First-principles data

red copper oxide (Cu2O) [#12], element: Cu | harmonic phonons in HSE06 (as a correction to r2SCAN's) | upper edge divided by lower edge of the lowest-frequency gap in the HSE06 phonon spectrum (set to 1 without a gap): 1.3 | harmonic ZPVE at the HSE06 level: 48.6 meV/atom | HSE06 vibrational entropy S_vib at 298 K: 89.7 J/(mol K) | HSE06 harmonic constant-volume heat capacity CV at 298 K: 62.7 J/(mol K) | copper phonon band centre (HSE06 hybrid functional): 153 1/cm | Cu mean force constant ⟨F⟩ from HSE06: 147 N/m; vs experimental value: Cu2O (cuprite, Pn-3m): standard entropy 93.14 J/(mol K) (298.15 K); Cu2O (phase not stated): heat capacity 63.6 J/(mol K) (298 K, printed as molar C_V)
ScZr2NbC4 [#65] | PBEsol+DMFT | Sommerfeld constant: 2.824 mJ/(mol K²)
PtCu3 [I4/mmm] | DFT-r2SCAN | energy above hull (E_hull): 0.0 meV/atom | atomization energy per atom: 4.50 eV atom⁻¹ | total DOS at the Fermi energy: 0.29 per eV per atom | Sommerfeld parameter γ from the bare DOS at EF: 2.72 mJ/(mol K²) | ρ: 12.81 g/cm^3 | energy of formation including the spin-orbit interaction: -0.146 eV atom⁻¹; vs experimental value: PtCu3 (Pm-3m): formation enthalpy -43.2 kJ/mol
RbRhNpSe3 [#11] | r2SCAN+rVV10 | energy above hull (E_hull): 103 meV/atom | atomization energy per atom: 4.52 eV atom⁻¹ | total DOS at the Fermi energy: 0.32 per eV per atom | Sommerfeld parameter γ from the bare DOS at EF: 4.56 mJ/(mol K²) | ρ: 6.32 g/cm^3 | energy of formation including the spin-orbit interaction: -1.221 eV atom⁻¹
Y3Co2Sn3 [#12] | PBEsol+DMFT | Sommerfeld constant: 15.552 mJ/(mol K²)
BiInSe2 [#160] | r2SCAN+rVV10 | Cv(50 K): 60.8 J/(mol K) | Cv(100 K): 86.4 J/(mol K) | Cv(200 K): 96.0 J/(mol K) | Cv(298 K): 98.0 J/(mol K) | Cv(600 K): 99.2 J/(mol K) | Cv(1000 K): 99.6 J/(mol K)
LaNi3Ga4 [#123] | DFT-r2SCAN | energy above hull (E_hull): 106 meV/atom | atomization energy per atom: 4.11 eV atom⁻¹ | total DOS at the Fermi energy: 0.58 per eV per atom | Sommerfeld parameter γ from the bare DOS at EF: 10.88 mJ/(mol K²) | ρ: 7.55 g/cm^3
CoCu2Al2 [#139] | PBEsol+DMFT | Sommerfeld constant: 46.995 mJ/(mol K²)
CoPd2NiSi4 [#6] | PBEsol+DMFT | Sommerfeld constant: 5.640 mJ/(mol K²)
CaSc2Pd9 [#166] | DFT-r2SCAN | energy above hull (E_hull): 184 meV/atom | atomization energy per atom: 4.50 eV atom⁻¹ | total DOS at the Fermi energy: 0.76 per eV per atom | Sommerfeld parameter γ from the bare DOS at EF: 21.4 mJ/(mol K²) | ρ: 8.61 g/cm^3
Ca2Co2SiN [Immm] | PBEsol+DMFT | Sommerfeld constant: 11.442 mJ/(mol K²)
YAg [#62] | DFT-r2SCAN | energy above hull (E_hull): 21 meV/atom | atomization energy per atom: 3.80 eV atom⁻¹ | total DOS at the Fermi energy: 0.77 per eV per atom | Sommerfeld parameter γ from the bare DOS at EF: 3.64 mJ/(mol K²) | ρ: 6.61 g/cm^3